orthorhombic black P, T = 300 K | r2SCAN+rVV10 | a-axis lattice thermal conductivity: 94 W/m-K | κL along b: 6.4 W/m-K | phonon thermal conductivity parallel to c: 38 W/m-K [measured: thermal conductivity = 0.121 W/(cm K) (black (orthorhombic), polycrystal, 300 K, recommended value, heat flow approximately in the a-b plane of the crystallites), thermal conductivity = 34 W/(m K) (along c, 295 K, time-domain thermoreflectance)]
Na3ScU2Te6 [C2/m] | r2SCAN+rVV10 | Sc-site Vzz: -0.52 ×10²¹ V/m² | (Vxx − Vyy)/Vzz at the Sc site: 0.27 | magnitude of the Sc quadrupole coupling constant: 2.78 MHz | highest Sc NQR frequency: 0.591 MHz
PtPSe4 [C2/m, monoclinic] | r2SCAN+rVV10 | average interband contribution to Im(ε) in the 800–2500 nm range: 7.7
melt-quenched amorphous titanium-oxygen (33.3 at.% Ti and 66.7 at.% O), Os-for-Ti substitution (Os_Ti), mean value for the sites sampled | HSE06 (remark: this method missed its lab check; a learned potential made the glass) | vertical CTL (0 → +1) vs. VBM: 1.77 eV | E_CBM − ε_vert(0→+1): 2.47 eV | vertical CTL (0 → -1) vs. VBM: 3.96 eV | E_CBM − ε_vert(0→-1): 0.28 eV | vertical CTL (-1 → 0) vs. VBM: 2.45 eV | E_CBM − ε_vert(-1→0): 1.79 eV
SiCl2F3I [Cmce] | HSE06+D3(BJ) (remark: without LO-TO splitting) | highest-frequency Γ mode without LO–TO splitting: 1030 cm^-1
Ca2MgMoN4 [Pmn21, orthorhombic] | r2SCAN | magnitude of the Mg quadrupole coupling constant: 2.80 MHz | highest Mg NQR frequency: 0.754 MHz | Mo-site Vzz: 7.89 ×10²¹ V/m² | (Vxx − Vyy)/Vzz at the Mo site: 0.56 | magnitude of the Mo quadrupole coupling constant: 4.20 MHz | highest Mo NQR frequency: 1.19 MHz
Gd3In5O12 [Ia-3d, cubic] | PBEsol+SOC | largest atomic spin magnetic moment: 6.745 μ_B | largest magnitude of the atomic orbital moment μL: 0.017 μ_B
HfNBr [Pmmn, orthorhombic] | rVV10 | highest Γ-point phonon frequency of the simulation cell: 759.9 cm^-1